Calculated properties

Sc6SiAs2Se3 (C2/m) by DFT-r2SCAN → average volume per atom 21 Å3/atom
Al6NbZr (P4/mmm, tetragonal) by DFT-r2SCAN → calculated density 4.33 g/cm³, energy above the lowest-energy combination of other phases 22 meV atom⁻¹, crystal binding energy relative to isolated atoms 4.69 eV atom⁻¹, total density of states (TDOS) at EF 0.22 per eV per atom
Ga2Mg3La (C2/m, monoclinic) by DFT-r2SCAN → electronic density of states at the Fermi level N(EF) 0.33 per eV per atom
ZnSO4·4H2O (P21/c) by r2SCAN+rVV10 → average volume per atom 8 Å3/atom [measured: volume = 8.74 Å³/atom (150 K, diffraction)]
TiP2O6F2 (P-3m1, trigonal), atomically thin sheet, 1L by HISS → surface EA 4.8 eV
Al2GaCo3 (P4/mmm, tetragonal) by DFT-r2SCAN → CIE L* 77, color coordinate a* -1, CIELAB b* 10, CIELAB chroma C* 10
Ba2Lu2O5 (Ima2) by DFT-r2SCAN → elastic constant C44 51.5 GPa, elastic constant C55 46.9 GPa, elastic constant C66 49.2 GPa
Zn3AgTl4F12 (Im-3m, cubic) by DFT-r2SCAN → E_hull 32 meV atom⁻¹, crystal binding energy relative to isolated atoms 3.46 eV atom⁻¹, calculated density 7.62 g/cm³, DFT+SOC formation energy -2.110 eV atom⁻¹
RbFeTe2 (C2/c) by r2SCAN+rVV10 → electron density-of-states effective mass 3.5 m_e, effective DOS Nc (T = 300 K) 1.6e+20 cm^-3, energy separation to the next conduction band of the same spin 0.03 eV, mh* 0.89 m_e, density of states effective mass of holes 1.5 m_e, VB effective density of states at room temperature 4.7e+19 cm^-3
6H-MnCsF3 by r2SCAN+U → elastic constant C11 88.8 GPa, elastic constant C12 37.5 GPa, elastic constant C13 38.4 GPa, elastic constant C33 97.4 GPa, elastic constant C44 25.2 GPa
amorphous Si0.67La0.2Al0.13O1.835 by r2SCAN+rVV10 (remark: a learned potential made the glass) → mass density (ρ) 3.23 g/cm³
Au3Cu3Cs2S4 (P-1, triclinic) by r2SCAN+rVV10 → average volume per atom 27 Å3/atom
ScCu3Zn9 (C2/m) by DFT-r2SCAN → bare Drude plasma energy 5.20 eV, minimum unscreened plasma energy over polarizations 5.05 eV, ħω of the lowest plasmon 12.79 eV, −ε′/ε″ (633 nm) 0.67, αs (opaque sample) 31 %, VLT (10 nm film) 28 %
Sm2FeIr3 (R-3m) by DFT-r2SCAN (remark: 4f moments left out) → net magnetization 0.0 μ_B/atom
PdSr2Ba (Cmcm, orthorhombic) by r2SCAN+rVV10 → real part of the dielectric constant at a wavelength of 633 nm -5.9, imaginary relative permittivity (2nk) at 633 nm 9.2
TaHfSe4 (C2/m, monoclinic) by r2SCAN+rVV10 → geometric thickness of one layer (without vdW radii) 3.22 Å, layer strain upon isolation from the bulk 0.0 %, interlayer distance in the bulk crystal 6.24 Å, shortest distance between atoms in adjacent layers 3.66 Å